With DFT (r2SCAN), we obtain for Sr3Ca4Mg [P4/mmm] a R at λ = 450 nm of 59 %, a R at λ = 550 nm of 75 %, a R at λ = 633 nm of 77 % and a R at λ = 650 nm of 77 %. With r²SCAN+U, we obtain for K3Zn2NiF9 [P-3m1] a Curie–Weiss θ of -11 K. With DFT (r2SCAN), we obtain for TaPtS4 [P2/m] (at 0.5 GPa) a near-Fermi-level density of states (DOS, window half-width ≈ 0.2 eV) of 0.530 states/eV per atom. In experiments on SrMoO4 (I41/a), the thermal conductivity is 4 W/(m K) (tetragonal, single crystal, along a, 300 K), the thermal conductivity is 4.2 W/(m K) (in the basal plane, 300 K) and the thermal conductivity is 4.2 W/(m K) (tetragonal, single crystal, along c, 300 K). Calculations on tetragonal strontium molybdate(VI) with DFT (r2SCAN) yield a lowest Γ-point phonon frequency excluding acoustic modes (imaginary reported as negative) of 96.38 cm-1, a mean κ_lat (T = 300 K) of 3.620 W m⁻¹ K⁻¹, a κ_L (⊥ c, 300 K) of 3.804 W m⁻¹ K⁻¹, a c-axis κ_lat at 300 K of 3.252 W m⁻¹ K⁻¹ and a Tr(κ_L)/3 at 300 K with zero isotopic mass variance of 3.669 W m⁻¹ K⁻¹. With DFT (r2SCAN), we obtain for Cs3Ba2CeO6 [C2/m] a zz component of the Ba electric-field-gradient tensor in its principal axis system of 21.4 ×10²¹ V/m², a η_Q(Ba) of 0.03, an abs(C_Q) for Ba of 122 MHz and a position of the highest-frequency peak in the barium NQR spectrum of 61.0 MHz. Calculations on Ga2SiTe [P-4m2] (temperature: 300) with derived from AMSET without the carriers' screening of phonons (r²SCAN's bands fitted to HSE06's, with spin-orbit coupling), and from the phonons' Boltzmann equation (r²SCAN) yield a peak n-type ZT at 600 K with the lattice thermal conductivity scaled from 300 K of 0.134. Calculations on Pu4BiN3 [Pm-3m] with DFT (r2SCAN) yield a magnetization M of 2.50 μB per atom. With DFT (r2SCAN), we obtain for SrMg2Ga2N4 [Cm] (remark: signs depend on the cell's orientation) a linear electro-optic coefficient r11 of -2.28 pm/V, a linear electro-optic coefficient r31 of -2.21 pm/V, a linear electro-optic coefficient r53 of -1.87 pm/V, a linear electro-optic coefficient r62 of 1.82 pm/V, a linear electro-optic coefficient r33 of 1.13 pm/V and a linear electro-optic coefficient r21 of 0.71 pm/V.